| formula | symmetry | expt. | functional | volume per atom [Å³/atom] |
|---|---|---|---|---|
| Al2YScN4 | P4mm | - | DFT-PBE | 11 |
| AuCuK2Cl6 | P-1 | - | r2SCAN+rVV10 | 25 |
| ReRb2N3 | Cmcm | - | DFT-PBE | 23 |
| Cs2GeCl4 | Fmm2 | - | r2SCAN+rVV10 | 34 |
| NiFeLaGe2 | I-4m2 | - | DFT-r2SCAN | 18 |
| PbCs2I2Br2 | I4/mmm | - | r2SCAN+rVV10 | 47 |
| BiTeBr | P3m1 | - | r2SCAN+D4 | 36 |
| MgGeP2 | P3m1 | - | AM05 | 23 |
| TiGe3O8 | P-4m2 | - | r2SCAN+rVV10 | 12 |
| OsBa2H6 | Fm-3m | - | DFT-PBE | 15 |
| YCuTe2 | P3m1 | - | DFT-HSE06 | 29 |
| CaS2O7 | P21 | - | DFT-r2SCAN | 17 |
| U2GdSbO4 | P4/mmm | - | DFT-r2SCAN | 17 |
| RhSc | R-3m | RhSc (Pm-3m): volume = 16.45 Å³/atom (diffraction) | DFT-PBEsol | 16 |
| PrKSiSe4 | P21 | - | DFT-r2SCAN | 29 |
| Bi2Te3 | R-3m | volume = 33.95 Å³/atom (diffraction) | DFT-PBE | 37 |
| Hg2Na | Fd-3m | Hg2Na (P6/mmm): volume = 23.58 Å³/atom (diffraction) | DFT (LDA) | 24 |
| CrO3 | P3121 | CrO3 (Ama2): volume = 14.71 Å³/atom (diffraction) | r2SCAN+rVV10 | 14 |
| Co15La2Br2 | P-3 | - | DFT-PBE | 17 |
| ordered Al0.25In0.75P | P-43m | - | DFT-PBEsol | 24 |
| zinc-blende ScP | - | ScP (Fm-3m): volume = 18.74 Å³/atom (diffraction) | DFT-r2SCAN | 26 |
| Mg2Y2N3Cl | R-3m | - | DFT-r2SCAN | 14 |
| ordered Cd0.75Mg0.25S | P-4m2 | - | DFT-PBEsol | 24 |
| Sn4Ni4Ti3Zr | P-43m | - | DFT-PBE | 18 |